Calculated properties

Q: What does PET-OMAD-S (machine-learned potential) give for marcasite-type FeP₂ (remark: without LO-TO splitting)?
A: The highest phonon wavenumber at q = 0 (without LO–TO splitting) is 501 cm⁻¹.

Task: estimate the GGA-PBEsol result for zinc-blende AlAs (F-43m) (-1.2% uniaxial strain along [110]) (remark: without LO-TO splitting).
Answer: highest phonon wavenumber at q = 0 (without LO–TO splitting) 358 cm⁻¹
In experiments on unstrained AlAs (zinc blende, F-43m), the highest zone-centre phonon is 363 cm⁻¹ (Raman).